WC run on CuSiF6 (space group P-1) finished: maximum site-projected spin moment = 0.762 Bohr magnetons
HSE06 run on FeLaBaO₄ (space group I4mm) finished: maximum site-projected spin moment = 4.095 Bohr magnetons
r2SCAN run on ZnMnCaF₆ (space group P312) finished: maximum site-projected spin moment = 4.613 Bohr magnetons
LMBJ run on tetragonal WSrO₄, Hf_W, 25% Hf-doped (remark: doubtful: the cells may differ in a second way, such as a distortion that only some of them made, so their differences needn't come from the stated change) finished: maximum site-projected spin moment = 0.772 Bohr magnetons
r2SCAN+D4 run on Be₃Sr₃NaB₃O₉F₄ (space group R3m), neutral Vac_B, 46-atom host supercell finished: maximum site-projected spin moment = 0.849 Bohr magnetons
RS-DDH run on AlNiTlF₆ (space group P312) finished: maximum site-projected spin moment = 1.815 Bohr magnetons
HSE06 run on RuNa₂Br₆ (space group R3̄), using the Ag₂RuBr₆ cell parameters finished: maximum site-projected spin moment = 1.666 Bohr magnetons
OFR2 run on ReCs₂F₆ (space group P3̄m1), biaxially strained by -0.75% in the (0001) plane finished: maximum site-projected spin moment = 2.505 Bohr magnetons
HSE06 run on Tl₂MoNaF₆ (space group Fm3̄m), biaxially strained by -1% in the (111) plane finished: maximum site-projected spin moment = 1.985 Bohr magnetons, strain energy Es = 0.648 meV atom⁻¹, mean in-plane normal stress in the tension-positive convention = -0.641 GPa
HLE17 run on SnZrNi₂O₆ (space group R3), antiferromagnetic order between adjacent (0001) planes finished: maximum site-projected spin moment = 1.546 Bohr magnetons
HSE06+D3(BJ) run on RuKOCl₄ (space group C2/m) finished: maximum site-projected spin moment = 0.729 Bohr magnetons
PBEsol run on NbVO5 (space group Pnma), In substituting for V, 1 in 4 finished: maximum site-projected spin moment = 0.234 Bohr magnetons
HSE06 run on 2H-NiAgO₂ (space group P6₃/mmc), neutral Vac_O, 32-atom host supercell (remark: doubtful: the cells may differ in a second way, such as a distortion that only some of them made, so their differences needn't come from the stated change) finished: maximum site-projected spin moment = 1.703 Bohr magnetons
r2SCAN run on zinc-blende TiC, neutral Vac_Ti, 54-atom host supercell finished: maximum site-projected spin moment = 0.203 Bohr magnetons
HSE12s run on Na2MoBr6 (space group R-3) finished: maximum site-projected spin moment = 1.693 Bohr magnetons
HSE06 run on RuLa₂LiO₆ (space group C2/m), biaxially strained by -3.6% in the (001) plane finished: maximum site-projected spin moment = 2.092 Bohr magnetons, strain energy Es = 25.37 meV atom⁻¹, mean in-plane normal stress in the tension-positive convention = -9.644 GPa [measured: unstrained RuLa2LiO6 (P21/c): ordered moment = 2.2 μB (powder, for Ru, neutron diffraction)]
HSE06 run on ReCaF₆ (space group R3̄m) finished: maximum site-projected spin moment = 1.788 Bohr magnetons
PBEsol+SOC run on NiLu₂O₄ (space group Fmmm) finished: maximum site-projected spin moment = 1.149 Bohr magnetons, magnitude of the largest atomic orbital magnetic moment = 0.065 Bohr magnetons
r2SCAN+rVV10 run on BiIn₂IrO₈ (space group Cmmm), (0 1 0)-oriented surface, thickness t = 6.9 Å (remark: not the ground state) finished: maximum site-projected spin moment = 0.904 Bohr magnetons